[r²SCAN] Pd4Sr3Si2 (C2/m) (remark: metallic, and in good metals electrons carry most of the heat): B/G = 3.11, longitudinal speed of sound = 4.01 km/s, transverse sound velocity = 1.90 km/s, average sound speed v_avg = 2.14 km/s, Debye temperature = 226 K, κph,min = 0.55 W/(m·K)
[r²SCAN] Sn4Ag2Y3 (C2/m) (remark: metallic, and in good metals electrons carry most of the heat): B/G = 2.23, longitudinal speed of sound = 4.03 km/s, transverse sound velocity = 2.14 km/s, average sound speed v_avg = 2.39 km/s, Debye temperature = 244 K, κph,min = 0.54 W/(m·K)
[r²SCAN+rVV10] ordered Rb0.5Li0.5Cl (Cmcm): B/G = 2.12, longitudinal speed of sound = 3.75 km/s, transverse sound velocity = 2.02 km/s, average sound speed v_avg = 2.25 km/s, Debye temperature = 226 K, κph,min = 0.49 W/(m·K)
[r²SCAN] PtCa2Ba (Cmcm) (remark: metallic, and in good metals electrons carry most of the heat): B/G = 1.89, longitudinal speed of sound = 2.78 km/s, transverse sound velocity = 1.55 km/s, average sound speed v_avg = 1.72 km/s, Debye temperature = 156 K, κph,min = 0.30 W/(m·K)
[r²SCAN] Na3Ba2B6O12F (P63/m): B/G = 2.97, longitudinal speed of sound = 4.86 km/s, transverse sound velocity = 2.34 km/s, average sound speed v_avg = 2.63 km/s, Debye temperature = 339 K, κph,min = 0.99 W/(m·K)
[r²SCAN] SnZr5P2 (I4/mcm) (remark: metallic, and in good metals electrons carry most of the heat): B/G = 1.67, longitudinal speed of sound = 5.91 km/s, transverse sound velocity = 3.41 km/s, average sound speed v_avg = 3.79 km/s, Debye temperature = 418 K, κph,min = 0.97 W/(m·K)
[r²SCAN] Y4Fe3Al16 (P4/mmm) (remark: metallic, and in good metals electrons carry most of the heat): B/G = 1.31, longitudinal speed of sound = 6.79 km/s, transverse sound velocity = 4.18 km/s, average sound speed v_avg = 4.61 km/s, Debye temperature = 525 K, κph,min = 1.2 W/(m·K)
[r²SCAN+rVV10] CH8N3O3P (P21): B/G = 2.42, longitudinal speed of sound = 4.16 km/s, transverse sound velocity = 2.14 km/s, average sound speed v_avg = 2.40 km/s, Debye temperature = 345 K, κph,min = 1.1 W/(m·K)
[r²SCAN] lead sesquioxide (Pb2O3) (R-3): B/G = 1.79, longitudinal speed of sound = 2.65 km/s, transverse sound velocity = 1.50 km/s, average sound speed v_avg = 1.67 km/s, Debye temperature = 190 K, κph,min = 0.46 W/(m·K)
[r²SCAN] NiSmSi3 (Cmmm) (remark: metallic, and in good metals electrons carry most of the heat): B/G = 1.35, longitudinal speed of sound = 6.54 km/s, transverse sound velocity = 4.00 km/s, average sound speed v_avg = 4.41 km/s, Debye temperature = 513 K, κph,min = 1.2 W/(m·K)
[r²SCAN+rVV10] MoCrSe4 (P-6m2) (remark: metallic, and in good metals electrons carry most of the heat): B/G = 1.88, longitudinal speed of sound = 3.42 km/s, transverse sound velocity = 1.91 km/s, average sound speed v_avg = 2.13 km/s, Debye temperature = 231 K, κph,min = 0.54 W/(m·K)
[r²SCAN] Ir2ZrSc (P4/mmm) (remark: metallic, and in good metals electrons carry most of the heat): B/G = 2.57, longitudinal speed of sound = 4.70 km/s, transverse sound velocity = 2.38 km/s, average sound speed v_avg = 2.67 km/s, Debye temperature = 308 K, κph,min = 0.79 W/(m·K)
[r²SCAN] Ru2Ba2Ge2C (C2/m) (remark: metallic, and in good metals electrons carry most of the heat): B/G = 1.82, longitudinal speed of sound = 4.00 km/s, transverse sound velocity = 2.25 km/s, average sound speed v_avg = 2.50 km/s, Debye temperature = 262 K, κph,min = 0.58 W/(m·K)
[r²SCAN+U] V2Al2O7 (C2/c): B/G = 2.43, longitudinal speed of sound = 7.73 km/s, transverse sound velocity = 3.98 km/s, average sound speed v_avg = 4.46 km/s, Debye temperature = 590 K, κph,min = 1.7 W/(m·K)
[r²SCAN] SnAlSr (P63/mmc) (remark: metallic, and in good metals electrons carry most of the heat): B/G = 1.36, longitudinal speed of sound = 4.31 km/s, transverse sound velocity = 2.62 km/s, average sound speed v_avg = 2.90 km/s, Debye temperature = 281 K, κph,min = 0.57 W/(m·K)
[r²SCAN] manganese gallium selenide (MnGa2Se4) (I-42m): B/G = 1.97, longitudinal speed of sound = 3.79 km/s, transverse sound velocity = 2.08 km/s, average sound speed v_avg = 2.32 km/s, Debye temperature = 237 K, κph,min = 0.52 W/(m·K)
[r²SCAN] GeP7 (P21/c): B/G = 1.48, longitudinal speed of sound = 4.60 km/s, transverse sound velocity = 2.74 km/s, average sound speed v_avg = 3.03 km/s, Debye temperature = 324 K, κph,min = 0.72 W/(m·K)
[r²SCAN] Sn6Ru3Ba (Cmcm) (remark: metallic, and in good metals electrons carry most of the heat): B/G = 2.04, longitudinal speed of sound = 3.88 km/s, transverse sound velocity = 2.11 km/s, average sound speed v_avg = 2.36 km/s, Debye temperature = 244 K, κph,min = 0.54 W/(m·K)
[r²SCAN] InLa2Si (Amm2): B/G = 1.68, longitudinal speed of sound = 4.09 km/s, transverse sound velocity = 2.36 km/s, average sound speed v_avg = 2.62 km/s, Debye temperature = 253 K, κph,min = 0.52 W/(m·K)
[r²SCAN] EuBN2 (R-3c): B/G = 2.28, longitudinal speed of sound = 5.62 km/s, transverse sound velocity = 2.96 km/s, average sound speed v_avg = 3.30 km/s, Debye temperature = 431 K, κph,min = 1.2 W/(m·K)
[r²SCAN+rVV10] AgSbTe2 (P4/mmm) (remark: metallic, and in good metals electrons carry most of the heat): B/G = 2.61, longitudinal speed of sound = 3.54 km/s, transverse sound velocity = 1.78 km/s, average sound speed v_avg = 2.00 km/s, Debye temperature = 196 K, κph,min = 0.43 W/(m·K) [experiment: AgSbTe2 (alloy, Fm-3m): longitudinal speed of sound 2.758 km/s (97% dense, ultrasonic pulse-echo), transverse speed of sound 1.629 km/s (97% dense, ultrasonic pulse-echo), mean speed of sound 1.804 km/s (97% dense, Debye average of ultrasonic longitudinal and transverse speeds)]
[r²SCAN] CaVNiP2 (I-4m2) (remark: metallic, and in good metals electrons carry most of the heat): B/G = 1.90, longitudinal speed of sound = 5.37 km/s, transverse sound velocity = 2.99 km/s, average sound speed v_avg = 3.33 km/s, Debye temperature = 389 K, κph,min = 0.97 W/(m·K)
[r²SCAN] IrMnTiHf (F-43m) (remark: metallic, and in good metals electrons carry most of the heat): B/G = 2.10, longitudinal speed of sound = 5.18 km/s, transverse sound velocity = 2.80 km/s, average sound speed v_avg = 3.12 km/s, Debye temperature = 375 K, κph,min = 0.97 W/(m·K)
[r²SCAN+rVV10] La2PS (P4/mmm) (remark: metallic, and in good metals electrons carry most of the heat): B/G = 1.73, longitudinal speed of sound = 5.26 km/s, transverse sound velocity = 3.00 km/s, average sound speed v_avg = 3.34 km/s, Debye temperature = 334 K, κph,min = 0.71 W/(m·K)